Crystal, Symmetry, Case, Functional, Remark, Result, expt.
hexagonal AlB2(0001) on cubic Mg2Sn(111), -, -, r2SCAN+rVV10, this method failed a lab check: work of separation, work of separation 1.05 J/m², -
AlAsSb (Sb fraction 0.625)/HgZnTe (Hg fraction 0.3125) interface on ZnTe(110), -, -, HSE06 + SOC, -, hole barrier from the first layer into the second -0.0891 eV; theoretical first layer's gap 1.47 eV; theoretical second layer's gap 1.12 eV, -
LiAsF6, Fm-3m, -, r2SCAN, -, formation energy -2.57 eV per atom, -
Cu2Zr2Sc, P4/mbm, -, r2SCAN, -, interband ε2 (0.5 eV) 84; interband ε2 (0.75 eV) 65; interband ε2 (1 eV) 54; interband ε2 (1.25 eV) 39; interband ε2 (1.5 eV) 20; interband ε2 (2 eV) 12, -
PbTiZrN2, Cmcm, with the lattice vectors of ZrTiPbO2, PBEsol, -, lowest optical phonon at the zone centre (negative if imaginary) 55.65 cm⁻¹, -
Pt2NiSc2, Immm, -, r2SCAN, -, mean Bader charge (Sc) 1.67 e; mean Bader charge (Ni) -0.23 e; mean Bader charge (Pt) -1.55 e, -
Ba3BO3As, P6_3/mmc, -, r2SCAN0, -, volume 22.9 Å³ per atom, volume = 22.50 Å³/atom (diffraction)
GdNaSe2, R-3m, -, r2SCAN+rVV10, -, distance to the next valence band of its spin 0.00 eV, -
RhSrO, P4_2/mmc, -, r2SCAN, -, density of states within about 0.4 eV of the Fermi level 0.667 states/eV per atom, -
ZnCrY2As2O2, P-4m2, -, r2SCAN, -, plasma frequency 1.60 eV; rms Fermi velocity 3.10 ×10⁵ m/s; resistivity times mean free path 63.5 ×10⁻¹⁶ Ω m²; lowest plasma frequency 0.36 eV; highest plasma frequency 1.94 eV; resistivity times mean free path along best axis 43.1 ×10⁻¹⁶ Ω m², -
Sr3V2O8, R-3m, (0001) surface, r2SCAN, -, surface energy 0.81 J/m², -
TiIr4Cu, F-43m, -, PBEsol, -, lowest optical phonon at the zone centre (negative if imaginary) -96.70 cm⁻¹, -